{"compound": "Zr2Pd3Au", "space_group": "P4mm", "method": "r2SCAN meta-GGA", "energy above hull [meV/atom]": 0.0, "cohesive energy [eV/atom]": 5.32, "states at Fermi level [per eV per atom]": 0.30, "unenhanced Sommerfeld coefficient [mJ/(mol K²)]": 4.20, "density [g/cm³]": 11.02, "formation energy with spin-orbit coupling [eV/atom]": -0.810}
{"compound": "H1 Pb1 Rh3", "space_group": "Pm-3m, cubic", "method": "r2SCAN meta-GGA", "energy above hull [meV/atom]": 0.0, "cohesive energy [eV/atom]": 4.38, "states at Fermi level [per eV per atom]": 0.52, "unenhanced Sommerfeld coefficient [mJ/(mol K²)]": 6.15, "density [g/cm³]": 13.14, "formation energy with spin-orbit coupling [eV/atom]": -0.064}
{"compound": "In4 Pd1 Sc5", "space_group": "P4/mmm, tetragonal", "method": "PBEsol+DMFT", "electronic heat capacity coefficient γ [mJ/(mol K²)]": 18.53}
{"compound": "Cs2BiCu3F12", "space_group": "R-3m", "method": "r2SCAN meta-GGA", "energy above hull [meV/atom]": 29, "cohesive energy [eV/atom]": 3.72, "states at Fermi level [per eV per atom]": 0.10, "unenhanced Sommerfeld coefficient [mJ/(mol K²)]": 4.1, "density [g/cm³]": 5.13, "formation energy with spin-orbit coupling [eV/atom]": -2.247}
{"compound": "Co1 Ga5 Y1", "space_group": "P4/mmm, tetragonal", "experiment": "Sommerfeld coefficient 6.643 mJ/(mol K²) (from the heat capacity, on a single crystal)", "method": "r2SCAN meta-GGA", "electron phonon coupling lambda": 0.29, "three lowest branches share of lambda [%]": 25, "superconducting temperature [K]": 0.00, "superconducting temperature anisotropic [K]": 0.00, "Sommerfeld coefficient with phonon enhancement [mJ/(K² mol of formula units)]": 5.6, "states of both spins at Fermi level [per eV per atom]": 0.26}
{"compound": "ordered Pa3PTe1.5S0.5", "space_group": "C2/m, monoclinic", "method": "r²SCAN+rVV10", "energy above hull [meV/atom]": 28, "cohesive energy [eV/atom]": 6.08, "states at Fermi level [per eV per atom]": 1.61, "unenhanced Sommerfeld coefficient [mJ/(mol K²)]": 22.80, "density [g/cm³]": 10.39, "formation energy with spin-orbit coupling [eV/atom]": -1.203}
{"compound": "CaRh6Si4", "space_group": "P-6m2", "method": "r2SCAN meta-GGA", "energy above hull [meV/atom]": 0.0, "cohesive energy [eV/atom]": 5.81, "states at Fermi level [per eV per atom]": 0.32, "unenhanced Sommerfeld coefficient [mJ/(mol K²)]": 8.2, "density [g/cm³]": 8.08}
{"compound": "Hf2ReRh", "space_group": "P4/mmm", "method": "PBEsol+DMFT", "electronic heat capacity coefficient γ [mJ/(mol K²)]": 3.060}
{"compound": "Ni1 Ta2 V3", "space_group": "R-3m, rhombohedral", "method": "r2SCAN meta-GGA", "energy above hull [meV/atom]": 24, "cohesive energy [eV/atom]": 5.92, "states at Fermi level [per eV per atom]": 1.05, "unenhanced Sommerfeld coefficient [mJ/(mol K²)]": 14.82, "density [g/cm³]": 11.06, "formation energy with spin-orbit coupling [eV/atom]": -0.162}
{"compound": "C1 N2 O2 Y6", "space_group": "C2/m, monoclinic", "method": "r2SCAN meta-GGA", "energy above hull [meV/atom]": 44, "cohesive energy [eV/atom]": 6.32, "states at Fermi level [per eV per atom]": 0.25, "unenhanced Sommerfeld coefficient [mJ/(mol K²)]": 6.5, "density [g/cm³]": 5.61}
{"compound": "Bi1 In4 Sb3", "space_group": "P-43m, cubic", "method": "PET-OMAD-S (machine-learned potential)", "mean linear thermal expansion coefficient at 300 K [10⁻⁶/K]": 9.920, "mean Grüneisen parameter at 300 K": 1.040, "heat capacity at constant pressure at 300 K [J/(mol K)]": 195.68, "entropy at 298.15 K [J/(mol K)]": 362.80}
{"compound": "C2 Nb2 Ti1", "space_group": "C2/m, monoclinic", "system": "double counting: fixed, bands: r2scan, kelvin: 600", "method": "r²SCAN+DMFT at 600 K with a fixed double counting", "magnetic ions' share of the states at the poorer edge of the gap by DMFT, taken as 0 if there is no gap or a wide band sets it [%]": 0.00, "electronic heat capacity coefficient by DMFT [mJ/(mol K²)]": 5.30}